First-principles data

| Crystal | Symmetry | Case | Method | Remark | Result | experiment |
|---|---|---|---|---|---|---|
| Na2BaAg2Sb2 | R-3m | 121Sb Mössbauer spectrum | r2SCAN+rVV10 | - | antimony isomer shift referenced to InSb 1.38 mm/s; Sb quadrupole coupling constant 4.40 mm/s; electric field gradient V_zz at Sb -10.0 ×10²¹ V/m²; asymmetry parameter of the electric field gradient at Sb 0.00 | - |
| InAlSe3 | Cmc21 | - | r2SCAN+D3(BJ) | - | E_f -0.84 eV per atom | - |
| Ni2RhInB | P4/mmm | - | DFT-r2SCAN | - | elastic modulus c11 326 GPa; elastic modulus c12 131 GPa; elastic modulus c13 110 GPa; elastic modulus c33 388 GPa; elastic modulus c44 23.5 GPa; elastic modulus c66 59.5 GPa | - |
| ScSnO2 | R-3m | on the lattice of InSnO2 | DFT-PBEsol | - | ρ × λ parallel to the c axis 368.9 10⁻¹⁶ Ω m² | - |
| Bi2Te3 | Pnma | - | r2SCAN+rVV10 | - | distance to the convex hull 48 meV/atom; cohesive energy 2.74 eV per atom; calculated density 7.58 g cm⁻³; spin-orbit-corrected formation energy per atom -0.144 eV per atom | Bi2Te3 (R-3m): cohesive energy = 2.34 eV per atom (heats of formation), density = 7.73 g/cm³ (298 K), formation enthalpy = -77.4 kJ/mol (298 K) |
| Co2PdSn4 | R-3m | - | DFT-r2SCAN | - | magnetic moment per atom 0.00 μ_B/atom | - |
| half-Heusler TiRhSb(111) surface | F-43m | - | DFT-r2SCAN | may be polar | surface energy per unit area 1.82 J m-2 | - |
| Ba5Pb4SbO15 | C2/m | - | DFT-r2SCAN | - | E_f -2.03 eV per atom | - |
| Ba2Ni2Sb2N | C2/m | - | DFT-r2SCAN | - | Ba 5p electron count per atom (filled states) 6.0; E_F-referenced center of mass of the occupied Ba 5p partial DOS -13.67 eV; Ni 3d electron count per atom (filled states) 8.7; E_F-referenced center of mass of the occupied Ni 3d partial DOS -2.32 eV; Sb 5s electron count per atom (filled states) 1.8; E_F-referenced center of mass of the occupied Sb 5s partial DOS -9.60 eV | - |
| LaRh2Al10 | Cmcm | - | DFT-r2SCAN | - | C_abs/V of a small sphere in water (400–700 nm) 11 μm²/μm³; C_abs/V of a small sphere in water (700–1350 nm) 3.5 μm²/μm³ | - |
| K3La2BiS6 | C2/m | - | r2SCAN+rVV10 | - | band gap pressure coefficient -46.7 meV/GPa; calculated derivative of the band gap with respect to ln V 1.99 eV; calculated derivative of the smallest direct gap with respect to ln V 1.69 eV; bulk modulus under hydrostatic loading 42.5 GPa | - |
| L10 FePt | - | - | DFT-r2SCAN | - | saturation magnetic polarisation J_s 1.49 T; spin polarisation P(E_F) -56 % | net moment = 1.7 μB/atom |
| RaAmTa2O7 | Immm | - | DFT-r2SCAN | - | calculated band-gap energy 0.00 eV | - |
| Ta6Ni16Ge7 | Fm-3m | - | DFT-r2SCAN | - | E_f -0.37 eV per atom | - |
| Rb3InV2O8 | P-3m1 | - | DFT-r2SCAN | - | E_f -2.40 eV per atom | - |
| HfS2Br2 | C2/m | sheet, 1 layer | r2SCAN+D3(BJ) | - | cleaving energy 0.23 J m-2 | - |
| (O2)RhF6 | P-1 | - | r2SCAN+rVV10 | - | bulk modulus under hydrostatic loading 15.0 GPa | - |
| roterbärite (BiCuPdSe3) | - | vacancy on the Pd sublattice, in the growth limit that most favours this defect | r2SCAN with HSE06 band edges | - | E_f(q = +2, E_F = E_VBM) 1.19 eV; E_f(q = +1, E_F = E_VBM) 1.81 eV; E_f(q = 0, E_F = E_VBM) 1.58 eV; E_f(q = -1, E_F = E_VBM) 2.20 eV; E_f(q = -2, E_F = E_VBM) 2.48 eV | - |
| K4Au7Ge2 | R-3m | - | DFT-r2SCAN | - | cell volume per atom 26.4 Å³ per atom | volume = 25.47 Å³/atom (diffraction) |
| MnInO3 | P6_3/mmc | - | DFT-r2SCAN | - | shear modulus of elasticity 70 GPa; elastic modulus 188 GPa | - |
| C14H18CdO12S2 | P-1 | - | r2SCAN+rVV10 | - | elastic modulus c45 -5.3 GPa; elastic modulus c46 -0.2 GPa; elastic modulus c56 -2.4 GPa | - |
| Al2Si2O7 | C2/m | - | DFT-r2SCAN | - | K/G 2.57; longitudinal speed of sound 9.29 km/s; shear-wave speed c_s 4.71 km/s; mean sound speed 5.27 km/s; Debye temperature θ_D 734 K; minimum lattice thermal conductivity 2.3 W/(m·K) | - |
| Zr4SnSe8 | R-3m | - | r2SCAN+rVV10 | - | average net Bader charge per Zr atom 1.90 e; average net Bader charge per Sn atom 1.15 e; average net Bader charge per Se atom -1.10 e | - |
| In7GaSe4S4 | P3m1 | P = 2 GPa | DFT-r2SCAN | - | calculated minimum vertical band gap 0.991 eV | - |